Simulation summary

Within r2SCAN, the 193Ir Mössbauer spectrum of TiIr6Al5 (Immm) is found to have an average Mössbauer isomer shift (IS) referenced to iridium metal of -0.19 mm/s.

Within r2SCAN+U+rVV10, Fe2OCl4 (C2/m, no. 12) is found to have a modulus of rigidity of 11 GPa and an E of 29 GPa.

amorphous Ge25Si25Te50 was studied in r2SCAN+rVV10 (remark: a learned potential made the glass), where its dens. equals 4.74 g/cc.

Within r2SCAN, LaPd4Sb2 (P42/mnm, no. 136) is found to have a volume-specific absorption cross-section σ_abs/V of a small sphere in H₂O (400–700 nm) of 20 μm²/μm³ and a volume-specific absorption cross-section σ_abs/V of a small sphere in H₂O (700–1350 nm) of 5.8 μm²/μm³.

Within r2SCAN, LaCu4Al (Cmmm, no. 65) is found to have a modulus of rigidity of 43.7 GPa, an E of 115 GPa, a Poisson's ratio ν of 0.32, a mass per unit volume of 7.17 g/cc, an incompressibility K of 103 GPa and a universal elastic anisotropy index of 0.18.

Within r2SCAN+D3(BJ)-ATM, an arsenic substitutional on selenium (5-fold site) in BaSe3 (Cmcm, no. 63) (1 of 24 replaced) (remark: doubtful: it includes the strain energy of another functional's geometry) is found to have a substitution energy of 1.50 eV.

Within r2SCAN, TiCo2Au (P4/mmm) is found to have an interband contribution to ε2 at 3 eV of 22 and an interband contribution to ε2 at 5 eV of 5.4.

Within r2SCAN, In2CN2O2 (P63/mmc) is found to have a theoretical Eg of 2.46 eV.

MgFeGa4 (Pmma) was studied in r2SCAN, where its avg. Bader vol. (Mg) equals 6.7 Å³, its avg. Bader vol. (Fe) equals 14.4 Å³ and its avg. Bader vol. (Ga) equals 18.7 Å³.

C10H8N2S (P-1, no. 2) (P = 4.5 GPa) was studied in MACE-MPA-0+D3(BJ) (machine-learned potential) (remark: doubtful: it relaxed to a cell whose proportions differ from the given one's by over 8%), where its average volume per atom equals 8.7 Å^3/atom. As measured, C10H8N2S (P-1) at ambient pressure has a volume of 10.49 Å³/atom (120 K, diffraction).

Within rVV10, In3Al2P5 (I-4m2, no. 119) (under biaxial strain of -2% in the (001) plane) is found to have an average volume per atom of 23.8 Å^3/atom.

Within PBEsol, Cs2B2ZrO6 (R-3m, no. 166) (remark: doubtful: it relaxed to a cell whose proportions differ from the given one's by over 8%) is found to have a minimum optical phonon frequency ω_min at the Γ point (imaginary modes negative) of 69.78 1/cm, an average high-frequency dielectric constant of 3.407, a long-wavelength refractive index n∞ averaged over polarisation directions of 1.846 and a birefringence Δn (ne − no) of -0.188.

Within r2SCAN+rVV10, EuBi2 (I41/amd, no. 141) is found to have a ħω_p of 3.20 eV, an RMS Fermi velocity of 5.36 ×10⁵ m/s, a product of resistivity and mean free path of 28.7 ×10⁻¹⁶ Ω m², a lowest free-carrier plasma energy of 1.34 eV, a maximum plasma energy ħω_p of 3.81 eV and an electrical resistivity times electron mean free path (ρ·λ) for transport along the best axis of 21.2 ×10⁻¹⁶ Ω m².

A chromium substitutional on titanium in Sr2Ti3O8 (C2/m, no. 12) (4h site at (0, 0.27, 0.5)) was studied in HSE06, where its (2+/+) double donor level above the valence band equals 0.97 eV, its (2+/+) double donor level below the conduction band equals 3.52 eV, its (+/0) donor level above the valence band equals 1.67 eV, its (+/0) donor level below the conduction band equals 2.82 eV, its (0/-) acceptor level above the valence band equals 1.96 eV and its (0/-) acceptor level below the conduction band equals 2.53 eV.

Within r2SCAN + spin-orbit coupling, Zn3In2Te6 (R3, no. 146) (remark: The undoped crystal's own electrons and holes change the coefficient by 10 μV/K or more up to 10¹⁸ per cm³ at 900 K, and the second set's often at heavier doping and lower temperature too. Those values hang on the gap, and on giving electrons and holes the same relaxation time. r2SCAN usually makes a gap too narrow. HSE06 gives these bands a gap of 1.25 eV) is found to have a S_undoped(600 K) with DOS scattering of -798 μV K⁻¹ and a S_undoped(900 K) with DOS scattering of -519 μV K⁻¹.

Within HSE06, Cs3NaSi4 (Cmcm, no. 63) is found to have a theoretical smallest valence-to-conduction band separation at the same k-point of 2.01 eV and a theoretical Eg^SOC of 1.84 eV.

Within r2SCAN, Zr5NbC5 (C2/m, no. 12) is found to have a stiffness coefficient c46 of 3.9 GPa.

Within vdW-DF-C09, ZnIrBr6 (R-3, no. 148) is found to have an average DOS within approximately ±0.2 eV of the Fermi level of 0.660 states/eV per atom.

C9H14N2O6 (P21, no. 4) was studied in HSE06, where its theoretical Eg equals 5.75 eV.

Dy5Ni2In4 (Pbam) was studied in r2SCAN, where its mean atoms-in-molecules (AIM) charge on Dy equals 1.34 e, its mean atoms-in-molecules (AIM) charge on Ni equals -1.30 e and its mean atoms-in-molecules (AIM) charge on In equals -1.03 e.

La2Ni4AlSi3 (P4mm, no. 99) was studied in r2SCAN, where its theoretical Eg equals 0.00 eV.

Within r2SCAN+rVV10 and r2SCAN, PbO (Pnma) is found to have a mean polar LO phonon energy of 46 meV.

Within r2SCAN, the (100) face of Ca3Au3In (Pnma, no. 62) (top layer Au, then In) is found to have an isotropic surface stress f (tensile positive) of -0.5 N/m.

Within BLYP, Ag2Cu4Au3Sn3 (P3m1, no. 156) is found to have an average DOS within approximately ±0.4 eV of the Fermi level of 0.240 states/eV per atom.